Calculated properties

We ran r2SCAN on the (110) face of InGa$_7$N$_8$ (Cm) (InGa termination above 2 N and, on the other side, 2 Ga termination above N) and found that its mean surface energy is 2.47 J/m² and its mean tensile surface stress averaged over directions is 0.1 N/m.
When Ni2AuSn (Amm2) is calculated with PBEsol, the density of states within about 0.2 eV of the Fermi level is 0.676 states/eV per atom.
When HfFeAl (Cmcm) is calculated with r2SCAN, the net magnetic moment is 0.0 μB/atom.
We ran r²SCAN+rVV10 on RuBr3 (Pmmn) and found that its bulk modulus is 19 GPa. In the lab, it shows a bulk modulus of 14 GPa (beta, chain structure with Ru-Ru dimers, 300 K, high-pressure synchrotron powder XRD).
We ran AM05 on Sc4HfTiIr6 (C2/m) and found that its computed band gap is 0.0 eV.
When Li$_3$Fe$_2$Cl$_8$ (C2/m) is calculated with r2SCAN, the mean spins with what they induce (Fe) is 4.49 μB.
When enargite-type copper thiophosphate is calculated with r2SCAN (remark: without LO-TO splitting), the highest zone-center phonon frequency is 497 cm-1. Measurements on it find a highest zone-centre phonon of 539 cm⁻¹ (298 K, A' mode, IR and Raman).
When the (01-12) surface of CaMnF6 (R-3) (ending in F over 2 F, from the bulk band edges) is calculated with HSE06, the surface electron affinity is 5.5 eV.
We ran r2SCAN on MnCoB (Fmmm) and found that its net magnetic moment is 0.6 μB/atom.
When BaPtZn$_2$Ga (Imm2) is calculated with r2SCAN, the plasma frequency is 4.69 eV, the rms Fermi velocity is 6.51 ×10⁵ m/s, the resistivity times mean free path is 15.5 ×10⁻¹⁶ Ω m², the lowest plasma frequency is 3.28 eV, the highest plasma frequency is 5.71 eV and the resistivity times mean free path along best axis is 10.6 ×10⁻¹⁶ Ω m².
We ran r2SCAN on TiVMo$_{14}$ (Cmmm) and found that its nearest neighbours (Mo–Mo) is 2.70 Å, its nearest neighbours (Ti–Mo) is 2.72 Å and its nearest neighbours (V–Mo) is 2.72 Å.
We ran r²SCAN+rVV10 with HSE06 band edges on Sr$_{Rb}$ in Rb$_2$SrThS$_4$ (P2/m) (reduced coordinates (0.5, 0.5, 0), position 1e) (remark: further charges may be stable) and found that its emission width at 300 K (hole capture at charge 0) is 0.37 eV.
When a dilute solid solution of silicon in rutile iridium dioxide is calculated with r2SCAN (remark: it replaces Ir; with a chemical potential of -0.65 eV for the replaced atom), the heat of solution from its element is -5.32 eV.
We ran r2SCAN on chalcopyrite-type CuPN$_2$ and found that its volume is 10 Å³/atom.
When Vac$_{Ba}$ (q = 0) in BaSr$_2$Ca$_3$ (P4/mmm) (periodic cell with 24 atoms) is calculated with r²SCAN+SOC, the density of states within about 0.4 eV of the Fermi level is 1.402 states/eV per atom.
When LaYSn (I4/mmm) is calculated with r2SCAN, the plasma frequency is 1.96 eV, the rms Fermi velocity is 2.98 ×10⁵ m/s, the resistivity times mean free path is 40.7 ×10⁻¹⁶ Ω m², the lowest plasma frequency is 1.20 eV, the highest plasma frequency is 2.25 eV and the resistivity times mean free path along best axis is 31.5 ×10⁻¹⁶ Ω m².
We ran r2SCAN on CZGS (Ama2) ((100) in-plane biaxial strain of +0.75%) and found that its density of states within about 0.4 eV of the Fermi level is 0.296 states/eV per atom, its energy relative to the unstrained cell is 0.528 meV/atom and its mean in-plane stress, positive in tension is 0.723 GPa.
When Pt$_3$As$_2$ (C2/c) is calculated with r2SCAN, the plasma frequency is 4.11 eV, the rms Fermi velocity is 5.93 ×10⁵ m/s, the resistivity times mean free path is 18.4 ×10⁻¹⁶ Ω m², the lowest plasma frequency is 3.65 eV, the highest plasma frequency is 4.45 eV and the resistivity times mean free path along best axis is 16.5 ×10⁻¹⁶ Ω m².
When Nb$_2$VRu (P4/mmm) is calculated with r2SCAN, the resistivity times mean free path along worst axis is 11.3 ×10⁻¹⁶ Ω m².
We ran r²SCAN with HSE06's shift on amorphous Ga19Si11Te51Se19 (remark: a learned potential made the glass) and found that its refractive index at 1550 nm is 3.096.
We ran r²SCAN shifted to the HSE06 gap on Y2InNpO8 (Cmmm) and found that its onset of direct absorption at 1 per μm is 2.93 eV, its computed onset above band gap is 0.13 eV, its onset of direct absorption at 10 per μm is 3.84 eV, its direct absorption at 589 nm is 0.00 per μm and its efficiency of an ideal solar cell 0.5 μm thick by direct absorption is 4.5 %.
We ran r2SCAN on RuPb2 (I4/mcm) and found that its density of states within about 0.2 eV of the Fermi level is 0.803 states/eV per atom.
We ran rev-vdW-DF2 on rock-salt SrTe (Fm-3m) and found that its bulk modulus is 35 GPa. In the lab, it shows a bulk modulus of 40 GPa.
We ran r2SCAN on SrFePu$_2$N$_4$ (Cmcm) and found that its states at the Fermi level is 0.36 per eV per atom.
We ran SevenNet-l3i5 (machine-learned potential) on P$_{i}$ (q = 0) in antimony phosphide (P$\bar{1}$) (36-atom host supercell, Sb-rich regime) (remark: doubtful: it includes the strain energy of another functional's geometry) and found that its formation energy is 0.2 eV.
When CuBe$_4$O$_5$ (C2) is calculated with HSE06, on the structure from r²SCAN+U, of the electrons alone, at long wavelengths, the birefringence is 0.082 and the refractive index is 1.881.
When a NaBr(100)/RbLaO$_2$(10$\bar{1}$4) junction is calculated with r²SCAN+rVV10 with HSE06 band edges, the valence offset (film less substrate) is -1.98 eV and the conduction offset (film less substrate) is -1.39 eV.
When Li$_2$B$_{24}$C (P$\bar{4}$n2) is calculated with r2SCAN, the interband ε2 (0.5 eV) is 29, the interband ε2 (0.75 eV) is 14, the interband ε2 (1 eV) is 7.9, the interband ε2 (1.25 eV) is 4.8, the interband ε2 (1.5 eV) is 3.5 and the interband ε2 (2 eV) is 2.5.
We ran r2SCAN on In4Sn3O12 (P1) and found that its rms displacement at 298 K (O, a) is 0.080 Å, its rms displacement at 298 K (O, b) is 0.084 Å and its rms displacement at 298 K (O, c) is 0.084 Å.
When HfTaMn$_2$ (P4/mmm) is calculated with r2SCAN, the formation energy is 0.0 eV/atom.
When the (01$\bar{1}$2) face of L11 NiCu (slab: large) is calculated with r2SCAN, the adsorption energy of H by r2SCAN is -0.66 eV.
When BaCuZn$_2$ (R$\bar{3}$m) is calculated with PBEsol, the bulk modulus is 48 GPa.